GaSiAsSe (P3m1) was studied in r2SCAN, where its powder d equals 4.50 pm/V, its largest d with pump and harmonic polarised alike equals 6.74 pm/V and its Miller ratio equals 0.012 pm/V.
Within r2SCAN, Nb4CrMn2Be6 (R-3m) is found to have a density of 5.98 g/cm³, an energy above competing phases of 97 meV/atom, a cohesive energy of 4.58 eV/atom and a states at Fermi level of 0.39 per eV per atom.
Within r²SCAN+rVV10 and HSE06, Mg2MnSe3 (Imm2) is found to have a largest shear thickness coupling k2 of 3.1 %, a largest clamped film e31f of 0.23 C/m² and a largest harvesting figure of 0.85 GPa.
Within r²SCAN + SOC, Na2VBr4 (Cmmm) is found to have an orbital moments (spins along a, V) of -0.006 μB and an orbital moments (spins along c, V) of -0.007 μB.
Within HSE06, WV3S2Se6 (P3m1) is found to have a net magnetic moment of 0.3 μB per atom.
Within r²SCAN+rVV10 with HSE06 band edges, the quartz-type AlAsO4(01-12)/wolframite-type InNbO4(010) interface is found to have a conduction offset (film less substrate) of 1.31 eV.
A disordered solid solution of Al0.5Ir0.5F3 (R-3c) was studied in r2SCAN, where its volume equals 11 Å³ per atom.
Within r²SCAN+rVV10, RbAgThTe3 (Cmcm) is found to have a mean Bader charge (Rb) of 0.80 e, a mean Bader charge (Ag) of 0.00 e, a mean Bader charge (Th) of 2.05 e and a mean Bader charge (Te) of -0.95 e.
Ta2RuB2 (P4/mnc) was studied in r2SCAN, where its plasma frequency equals 3.16 eV, its rms Fermi velocity equals 3.27 ×10⁵ m/s, its resistivity times mean free path equals 17.4 ×10⁻¹⁶ Ω m², its lowest plasma frequency equals 3.00 eV, its highest plasma frequency equals 3.46 eV and its resistivity times mean free path along best axis equals 14.3 ×10⁻¹⁶ Ω m².
Within PBEsol, Mo8NbW (P-1) (on the lattice of Mo8CrW) is found to have a lowest optical phonon at the zone centre (negative if imaginary) of 153.4 cm⁻¹.
Within r2SCAN, a (110)-oriented surface of Ba2ZnGe2O7 (P-421m) (outermost layer GeO, subsurface 2 O, from the bulk band edges) is found to have a surface electron affinity of 3.1 eV.
Within r²SCAN+rVV10, a Cd(0001)/rock salt-structured ZrN(001) stack is found to have a work of separation of 1.31 J/m², a work of adhesion (at most twice the metal's surface energy) of 0.92 J/m² and a contact angle of 0 degrees.
The point defect Al_Ge in Al4GeO8 (C2/m) was studied in HSE06 (remark: further charges may be stable), where its transition level above valence band (0/-1) equals 1.08 eV and its transition level below conduction band (0/-1) equals 4.87 eV.
Within AM05, Sr2Ru4Ge2AsP (Amm2) (+2% biaxial strain in the (100) plane, other dimensions held) is found to have an energy relative to the unstrained cell of 9.436 meV/atom and a mean in-plane stress, positive in tension of 3.994 GPa.
Within r2SCAN, scandium(III) sulfide (Sc2S3) (Pnma) (at 600 K) is found to have a lattice thermal conductivity (a) of 1.7 W/(m K), a lattice thermal conductivity (b) of 1.2 W/(m K) and a lattice thermal conductivity (c) of 1.3 W/(m K).
When BaSO4 (Pnma) is measured, the quadrupole coupling is 1.76 MHz (for S, for ³³S, by solid-state NMR). barite (barium sulfate) was studied in r2SCAN, where its quadrupole coupling size (S) equals 1.40 MHz and its highest NQR line (S) equals 0.766 MHz.
Within r²SCAN with HSE06 band edges, Zn on Al's site in α-Al2O3 (R-3c) (in the growth that favours it most) (remark: further charges may be stable) is found to have a formation energy with Fermi level in mid gap of 0.25 eV.
In the lab, CuGaO2 (phase not stated) shows an optical gap of 3.6 eV (direct absorption edge, at F and L points). Within HSE06, 2H-copper gallium oxide (P63/mmc) is found to have a theoretical band gap of 2.4 eV.
LiCuIn2Te4 (I-4) was studied in r²SCAN+rVV10, where its shear modulus equals 16 GPa and its Young's modulus equals 42 GPa.
Within r2SCAN, ThCr2Si2-type SrCo2P2 is found to have a states at the Fermi level of 0.47 per eV per atom.
Within r²SCAN with HSE06 band edges, the point defect Mg_Cu in Cu2CdGeSeS3 (Cm) (in the growth that favours it most) is found to have a formation energy with Fermi level at valence band top (charge +1) of -0.07 eV and a formation energy with Fermi level at valence band top (charge 0) of 1.33 eV.
Within r2SCAN, Gd7YO12 (I212121) is found to have a highest phonon frequency of 587 cm-1, a highest longitudinal phonon frequency at gamma of 576 cm-1, a mean phonon frequency of 291 cm-1, a Debye temperature of the mean phonon frequency of 558 K, a widest phonon gap of 36 cm-1 and a zero point energy of 54.1 meV/atom.
TiPd2Zn (Fm-3m) was studied in r2SCAN, where its states at the Fermi level equals 0.66 per eV per atom.
Within r2SCAN, olivine-type Tm2ZnS4 is found to have a shear modulus of 33 GPa and a Young's modulus of 87 GPa.